Crystal; Symmetry; Case; Method; Remark; Result; observed
orthorhombic Na3O7ScSi2; Pnma; -; r2SCAN; -; mean atomic volume 12.5 Å^3/atom; volume 12.60 Å³/atom (diffraction)
Pb2BiIrO8; Cmmm; -; HSE06; -; max. abs. magnetic moment per Ir atom (within atomic spheres) 0.53 Bohr magnetons; -
Na2PtO2; Immm; -; r2SCAN; -; enthalpy of formation -1.27 eV/atom; -
tetragonal Ni2VZn(110) surface; P4/mmm; 9.0 Å slab; PBEsol; -; theoretical band gap Eg 0.00 eV; -
AlGa3N4(010) [wurtzite (11-20)] on a LaInO3(110) substrate; -; -; r2SCAN+rVV10; -; "work of separation 2.15 J/m^2; smallest cross-interface atomic separation 1.79 Å; interface dipole 1.06 eV"; -
orthorhombic IrOSc3; Cmcm; -; r2SCAN; -; "elastic constant C11 164 GPa; elastic constant C12 110 GPa; elastic constant C13 91.3 GPa; elastic constant C22 204 GPa; elastic constant C23 111 GPa; elastic constant C33 211 GPa"; -
cubic Mg6O8Ti; Fm-3m; chlorine substituting for oxygen (ClO), on the 24e position, fractional coordinates 0.23, 0, 0; r2SCAN with HSE06 band edges; -; "zero-phonon line for hole capture in charge state 0 4.45 eV; average phonon energy ⟨ħω⟩ for hole trapping at a defect of charge 0 70 meV; vertical emission energy for radiative hole capture by the 0 state 3.20 eV"; -
rhombohedral CaMg2Zn9; R-3m; -; r2SCAN; -; "color coordinate L* 88; CIE 1976 a* coordinate -1; b* -1; chroma in the CIE L*a*b* colour space 2"; -
LiCeUSe4; Imma; -; r2SCAN+rVV10; -; "energy above the hull (EAH) 92 meV/atom; cohesive energy per atom 4.95 eV/atom; mass density 5.55 g/cm^3"; -
SbSi6N7; P31c; -; HSE06; -; net spin moment 0.00 Bohr magnetons per atom; -
tetragonal Ga2GeMgN4; I-42m; zinc substituting for gallium (ZnGa), optimal growth conditions for forming the defect; r2SCAN with HSE06 band edges; further charges may be stable; "E_f(q = 0, EF = E_VBM) 2.52 eV; E_f(q = -1, EF = E_VBM) 3.27 eV"; -
AlLaNi2As2; P-3m1; -; SevenNet-0 (machine-learned potential); doubtful: the cell is unstable against strain in DFT; compression modulus 99 GPa; -